Simulation summary

PBEsol run on rhombohedral NbMo2B6 (R-3m) finished: α_V/3 (300 K) = 6.369 10⁻⁶/K, thermodynamic Grüneisen parameter γ_th at 300 K = 1.856, C_p at 300 K = 152.55 J/(mol K), entropy at 298.15 K = 135.27 J/(mol K)
PBEsol run on tetragonal Li4SeS (P4/mmm) finished: α_V/3 (300 K) = 22.88 10⁻⁶/K, thermodynamic Grüneisen parameter γ_th at 300 K = 1.223, C_p at 300 K = 130.86 J/(mol K), entropy at 298.15 K = 134.28 J/(mol K)
PBEsol run on B2 CoGa finished: α_V/3 (300 K) = 11.74 10⁻⁶/K, thermodynamic Grüneisen parameter γ_th at 300 K = 2.089, C_p at 300 K = 48.06 J/(mol K), entropy at 298.15 K = 58.18 J/(mol K)
PET-OMAD-S (machine-learned potential) run on cubic Ag (Fm-3m), under 3 GPa pressure finished: α_V/3 (300 K) = 12.67 10⁻⁶/K, thermodynamic Grüneisen parameter γ_th at 300 K = 2.054, C_p at 300 K = 24.74 J/(mol K), entropy at 298.15 K = 39.59 J/(mol K) [lab value: Ag (Fm-3m) at ambient pressure: Grüneisen parameter 2.36, standard entropy 42.6 J/(mol K) (298.15 K, evaluated compilation); Ag (fcc, Fm-3m) at ambient pressure: linear thermal expansion coefficient 18.9 10⁻⁶/K, heat capacity 25.3 J/(mol K) (298 K)]
PET-OMAD-S (machine-learned potential) run on tetragonal ZnCdTe2 (P-4m2) finished: α_V/3 (300 K) = 7.780 10⁻⁶/K, thermodynamic Grüneisen parameter γ_th at 300 K = 0.777, C_p at 300 K = 97.32 J/(mol K), entropy at 298.15 K = 175.36 J/(mol K)
PBE run on antifluorite Na2S (Fm-3m) finished: α_V/3 (300 K) = 26.34 10⁻⁶/K, thermodynamic Grüneisen parameter γ_th at 300 K = 1.346, C_p at 300 K = 72.96 J/(mol K), entropy at 298.15 K = 97.29 J/(mol K) [lab value: heat capacity 82.89 J/(mol K), standard entropy 96.2 J/(mol K) (cubic, 298 K)]
PET-OMAD-S (machine-learned potential) run on h-ScN finished: α_V/3 (300 K) = 6.125 10⁻⁶/K, thermodynamic Grüneisen parameter γ_th at 300 K = 1.271, C_p at 300 K = 37.42 J/(mol K), entropy at 298.15 K = 30.42 J/(mol K) [lab value: ScN (Fm-3m): heat capacity 37 J/(mol K), standard entropy 30 J/(mol K); ScN (face-centred cubic, Fm-3m): linear thermal expansion coefficient 8.4 10⁻⁶/K (293 to 1343 K)]
PBEsol run on AlB2-type HfB2 (P6/mmm) finished: α_V/3 (300 K) = 4.729 10⁻⁶/K, thermodynamic Grüneisen parameter γ_th at 300 K = 1.378, C_p at 300 K = 48.30 J/(mol K), entropy at 298.15 K = 41.61 J/(mol K) [lab value: linear thermal expansion coefficient 5.5 10⁻⁶/K (ceramic, mean up to the given temperature), heat capacity 11.89 cal/(mol K) (293 K), standard entropy 10.2 cal/(mol K) (298 K)]
PET-OMAD-S (machine-learned potential) run on zinc-blende ZnO, under 3 GPa pressure finished: α_V/3 (300 K) = 2.200 10⁻⁶/K, thermodynamic Grüneisen parameter γ_th at 300 K = 0.360, C_p at 300 K = 39.96 J/(mol K), entropy at 298.15 K = 45.42 J/(mol K) [lab value: ZnO (P63mc) at ambient pressure: linear thermal expansion coefficient 3 10⁻⁶/K (ceramic, 298 K, 0.5% porosity), Grüneisen parameter 0.64 (298 K), heat capacity 40.28 J/(mol K) (298 K), standard entropy 43.64 J/(mol K) (single crystal, 298.15 K, calorimetry)]
PBEsol run on Ta3NbP4 (C2) finished: α_V/3 (300 K) = 5.047 10⁻⁶/K, thermodynamic Grüneisen parameter γ_th at 300 K = 1.402, C_p at 300 K = 172.64 J/(mol K), entropy at 298.15 K = 187.28 J/(mol K)
PET-OMAD-S (machine-learned potential) run on BaSr2Al3Ge3H3 (R3) finished: α_V/3 (300 K) = 17.46 10⁻⁶/K, thermodynamic Grüneisen parameter γ_th at 300 K = 1.474, C_p at 300 K = 232.8 J/(mol K), entropy at 298.15 K = 321.5 J/(mol K)
PET-OMAD-S (machine-learned potential) run on Zr3TiN4 (Pm-3m) finished: α_V/3 (300 K) = 6.862 10⁻⁶/K, thermodynamic Grüneisen parameter γ_th at 300 K = 1.719, C_p at 300 K = 157.68 J/(mol K), entropy at 298.15 K = 149.68 J/(mol K)
PBEsol run on Al (Fm-3m), at 2.5 GPa finished: α_V/3 (300 K) = 16.55 10⁻⁶/K, thermodynamic Grüneisen parameter γ_th at 300 K = 1.935, C_p at 300 K = 23.40 J/(mol K), entropy at 298.15 K = 25.57 J/(mol K) [lab value: Al (Fm-3m) at ambient pressure: linear thermal expansion coefficient 23.8 10⁻⁶/K (mean value), Grüneisen parameter 2.13 (at normal volume (V/V0 = 1)), heat capacity 24.6 J/(mol K) (298 K), standard entropy 28.3 J/(mol K) (298.15 K, evaluated compilation)]
PBEsol run on tetragonal B2AsN (P-4m2) finished: α_V/3 (300 K) = 5.117 10⁻⁶/K, thermodynamic Grüneisen parameter γ_th at 300 K = 1.206, C_p at 300 K = 60.12 J/(mol K), entropy at 298.15 K = 43.80 J/(mol K)
PBEsol run on orthorhombic B3PN2 (Imm2) finished: α_V/3 (300 K) = 2.728 10⁻⁶/K, thermodynamic Grüneisen parameter γ_th at 300 K = 0.888, C_p at 300 K = 69.06 J/(mol K), entropy at 298.15 K = 36.492 J/(mol K)
PET-OMAD-S (machine-learned potential) run on tetragonal Mg2SeS (P4/mmm) finished: α_V/3 (300 K) = 18.11 10⁻⁶/K, thermodynamic Grüneisen parameter γ_th at 300 K = 1.848, C_p at 300 K = 95.44 J/(mol K), entropy at 298.15 K = 120.16 J/(mol K)
PBEsol run on trigonal Be2ZnCu3 (P-3m1) finished: α_V/3 (300 K) = 15.05 10⁻⁶/K, thermodynamic Grüneisen parameter γ_th at 300 K = 1.922, C_p at 300 K = 135.96 J/(mol K), entropy at 298.15 K = 166.26 J/(mol K)
PBEsol run on AlB2-type NbB2 (P6/mmm) finished: α_V/3 (300 K) = 5.589 10⁻⁶/K, thermodynamic Grüneisen parameter γ_th at 300 K = 1.699, C_p at 300 K = 49.44 J/(mol K), entropy at 298.15 K = 39.09 J/(mol K) [lab value: linear thermal expansion coefficient 8 10⁻⁶/K (300 to 1300 K), heat capacity 49.41 J/(mol K) (298.16 K), standard entropy 39 J/(mol K) (298 K)]
PBEsol run on B2 YIn (Pm-3m) finished: α_V/3 (300 K) = 15.04 10⁻⁶/K, thermodynamic Grüneisen parameter γ_th at 300 K = 1.790, C_p at 300 K = 50.54 J/(mol K), entropy at 298.15 K = 87.94 J/(mol K)
PET-OMAD-S (machine-learned potential) run on chalcopyrite CuInTe2 finished: α_V/3 (300 K) = 7.560 10⁻⁶/K, thermodynamic Grüneisen parameter γ_th at 300 K = 0.815, C_p at 300 K = 97.24 J/(mol K), entropy at 298.15 K = 175.88 J/(mol K) [lab value: linear thermal expansion coefficient 7.1 10⁻⁶/K (chalcopyrite, 300 K), standard entropy 180.8 J/(mol K) (298 K, integrated from measured Cp, low-temperature calorimetry)]
PBEsol run on orthorhombic SnW3O8 (Immm) finished: α_V/3 (300 K) = 5.106 10⁻⁶/K, thermodynamic Grüneisen parameter γ_th at 300 K = 1.247, C_p at 300 K = 235.2 J/(mol K), entropy at 298.15 K = 224.9 J/(mol K)
PBE run on Mo (Im-3m), at 2.5 GPa finished: α_V/3 (300 K) = 5.130 10⁻⁶/K, thermodynamic Grüneisen parameter γ_th at 300 K = 1.664, C_p at 300 K = 23.88 J/(mol K), entropy at 298.15 K = 29.19 J/(mol K) [lab value: Mo (Im-3m) at ambient pressure: linear thermal expansion coefficient 5 10⁻⁶/K (at STP), Grüneisen parameter 1.57 (293 K, from expansion), heat capacity 24.1 J/(mol K) (298.15 K, evaluated compilation), standard entropy 27.5 J/(mol K) (298 K)]
PBEsol run on rhombohedral ScPt (R-3m) finished: α_V/3 (300 K) = 13.45 10⁻⁶/K, thermodynamic Grüneisen parameter γ_th at 300 K = 2.637, C_p at 300 K = 50.08 J/(mol K), entropy at 298.15 K = 86.22 J/(mol K)
PBEsol run on orthorhombic CdTe (Cmc21) finished: α_V/3 (300 K) = 3.958 10⁻⁶/K, thermodynamic Grüneisen parameter γ_th at 300 K = 0.416, C_p at 300 K = 48.78 J/(mol K), entropy at 298.15 K = 95.80 J/(mol K) [lab value: Cd0.5Te0.5 (alloy, F-43m): heat capacity 25.08 J/(mol K) (298 K, handbook value); CdTe (F-43m): Grüneisen parameter -0.85 (limit T to 0 K, from thermal data); CdTe (cubic, F-43m): standard entropy 95.2 J/(mol K) (298 K); CdTe (zincblende, F-43m): linear thermal expansion coefficient 4.9 10⁻⁶/K (average)]
PBEsol run on cubic Zn4TeSe3 (P-43m) finished: α_V/3 (300 K) = 7.632 10⁻⁶/K, thermodynamic Grüneisen parameter γ_th at 300 K = 0.838, C_p at 300 K = 191.28 J/(mol K), entropy at 298.15 K = 300.40 J/(mol K), birefringence Δn (n_e − n_o) = 0.000
PBEsol run on AlB2-type ZrB2 finished: α_V/3 (300 K) = 4.652 10⁻⁶/K, thermodynamic Grüneisen parameter γ_th at 300 K = 1.329, C_p at 300 K = 48.18 J/(mol K), entropy at 298.15 K = 34.92 J/(mol K) [lab value: linear thermal expansion coefficient 6.8 10⁻⁶/K (coating material), heat capacity 48.37 J/(mol K) (AlB2 type, 298 K), standard entropy 35.84 J/(mol K) (C32)]
PBEsol run on luzonite-type InGa3P4 finished: α_V/3 (300 K) = 5.045 10⁻⁶/K, thermodynamic Grüneisen parameter γ_th at 300 K = 0.700, C_p at 300 K = 177.04 J/(mol K), entropy at 298.15 K = 222.80 J/(mol K)
PBEsol run on CuAu-ordered AlGaAs2 (P-4m2) finished: α_V/3 (300 K) = 4.931 10⁻⁶/K, thermodynamic Grüneisen parameter γ_th at 300 K = 0.636, C_p at 300 K = 90.88 J/(mol K), entropy at 298.15 K = 121.56 J/(mol K)
PBE run on CsCl-type RhIn finished: α_V/3 (300 K) = 13.06 10⁻⁶/K, thermodynamic Grüneisen parameter γ_th at 300 K = 2.481, C_p at 300 K = 50.36 J/(mol K), entropy at 298.15 K = 77.92 J/(mol K)
PET-OMAD-S (machine-learned potential) run on antifluorite K2Te finished: α_V/3 (300 K) = 24.13 10⁻⁶/K, thermodynamic Grüneisen parameter γ_th at 300 K = 1.050, C_p at 300 K = 75.33 J/(mol K), entropy at 298.15 K = 145.65 J/(mol K)
LDA run on cubic BeTe (F-43m) finished: α_V/3 (300 K) = 7.052 10⁻⁶/K, thermodynamic Grüneisen parameter γ_th at 300 K = 0.870, C_p at 300 K = 40.86 J/(mol K), entropy at 298.15 K = 51.60 J/(mol K) [lab value: linear thermal expansion coefficient 7.66 10⁻⁶/K (300 K, handbook value)]
PET-OMAD-S (machine-learned potential) run on B2 CoAl finished: α_V/3 (300 K) = 9.574 10⁻⁶/K, thermodynamic Grüneisen parameter γ_th at 300 K = 1.633, C_p at 300 K = 43.46 J/(mol K), entropy at 298.15 K = 41.64 J/(mol K) [lab value: standard entropy 54.4 J/(mol K) (cubic, 298 K)]